Mg3RuRh2In3 [P-62m, #189]
functional: r²SCAN
energy above the ground-state hull: 110 meV atom⁻¹
atomization energy per atom: 3.57 eV per atom
density of states at the Fermi level: 0.38 per eV per atom
γ_band: 8.01 mJ/(mol K²)
volumetric mass density: 7.49 g/cc

CaCoIrP2 [I-4m2, #119]
functional: r²SCAN
energy above the ground-state hull: 80 meV atom⁻¹
atomization energy per atom: 5.00 eV per atom
density of states at the Fermi level: 0.33 per eV per atom
γ_band: 3.90 mJ/(mol K²)
volumetric mass density: 7.74 g/cc
formation energy with SOC: -0.855 eV per atom

half-Heusler ThNiSn
functional: r²SCAN
CV,m at 50 K: 30.9 J/(mol K)
CV,m at 100 K: 57.9 J/(mol K)
CV,m at 200 K: 69.9 J/(mol K)
CV,m at 298 K: 72.6 J/(mol K)
CV,m at 600 K: 74.4 J/(mol K)
CV,m at 1000 K: 74.7 J/(mol K)

layered lithium chromium oxide (LiCrO2)
functional: r2SCAN+U
vibrational entropy S_vib at T = 50 K: 0.8 J/(mol K)
vibrational entropy S_vib at T = 100 K: 7.2 J/(mol K)
vibrational entropy S_vib at T = 200 K: 31.2 J/(mol K)
vibrational entropy S_vib at T = 298 K: 56.4 J/(mol K)
vibrational entropy S_vib at T = 600 K: 115.2 J/(mol K)
vibrational entropy S_vib at T = 1000 K: 163.2 J/(mol K)

melt-quenched amorphous Hf-Lu-O (cation ratio Hf:Lu = 82:18)
functional: r2SCAN+rVV10
remark: a learned potential made the glass
lattice vibrational entropy at 300 K: 2.51 k_B per atom
zero-point vibrational energy: 65.8 meV atom⁻¹

ordered In0.875Al0.125Sb [F-43m, #216]
functional: r2SCAN+rVV10
vibrational entropy S_vib at T = 50 K: 16.2 J/(mol K)
vibrational entropy S_vib at T = 100 K: 36.6 J/(mol K)
vibrational entropy S_vib at T = 200 K: 65.8 J/(mol K)
vibrational entropy S_vib at T = 298 K: 84.6 J/(mol K)
vibrational entropy S_vib at T = 600 K: 118.8 J/(mol K)
vibrational entropy S_vib at T = 1000 K: 144.0 J/(mol K)

Fe2NiZnC [P4/mmm], on the lattice of Fe2NiZnN
functional: PBEsol+DMFT
Sommerfeld constant: 61.30 mJ/(mol K²)

PtCo4Ni3 [Pmm2, #25], under biaxial strain of +2% in the (010) plane
functional: PBEsol+DMFT
Sommerfeld constant: 161.36 mJ/(mol K²)

Y2Ru2Sn2C [C2/m]
functional: r²SCAN
energy above the ground-state hull: 0.0 meV atom⁻¹
atomization energy per atom: 5.56 eV per atom
density of states at the Fermi level: 0.52 per eV per atom
γ_band: 8.54 mJ/(mol K²)
volumetric mass density: 7.46 g/cc
formation energy with SOC: -0.569 eV per atom

HfZrNi2Cu2In2 [P-4m2, #115]
functional: r²SCAN
energy above the ground-state hull: 9 meV atom⁻¹
atomization energy per atom: 4.60 eV per atom
density of states at the Fermi level: 0.38 per eV per atom
γ_band: 7.20 mJ/(mol K²)
volumetric mass density: 9.86 g/cc
formation energy with SOC: -0.362 eV per atom

BaSbAs [Amm2, #38]
functional: r2SCAN+rVV10
energy above the ground-state hull: 9 meV atom⁻¹
atomization energy per atom: 3.64 eV per atom
density of states at the Fermi level: 0.28 per eV per atom
γ_band: 1.98 mJ/(mol K²)
volumetric mass density: 5.76 g/cc
formation energy with SOC: -0.952 eV per atom

Nb6NiAs2 [P-62m, #189]
functional: r²SCAN
energy above the ground-state hull: 64 meV atom⁻¹
atomization energy per atom: 5.87 eV per atom
density of states at the Fermi level: 0.81 per eV per atom
γ_band: 17.19 mJ/(mol K²)
volumetric mass density: 8.51 g/cc

Ca4NiGa [C2/c, #15]
functional: r²SCAN
energy above the ground-state hull: 92 meV atom⁻¹
atomization energy per atom: 2.80 eV per atom
density of states at the Fermi level: 0.62 per eV per atom
γ_band: 8.82 mJ/(mol K²)
volumetric mass density: 2.75 g/cc

PtNiSb4 [P2/m, #10]
functional: PBEsol+DMFT
Sommerfeld constant: 5.358 mJ/(mol K²)

C15 SrIr2
functional: r²SCAN
energy above the ground-state hull: 52 meV atom⁻¹
atomization energy per atom: 5.67 eV per atom
density of states at the Fermi level: 0.63 per eV per atom
γ_band: 4.44 mJ/(mol K²)
volumetric mass density: 13.73 g/cc
formation energy with SOC: -0.332 eV per atom
measured: Sommerfeld coefficient 15.51 mJ/(mol K²) (by heat capacity, on a polycrystal)

FeCo2 [P4/mmm]
functional: r2SCAN, quasi-harmonic to first order, at constant pressure, with the electrons' part, if any
Cp(300 K) from r2SCAN: 70.2 J/(mol K)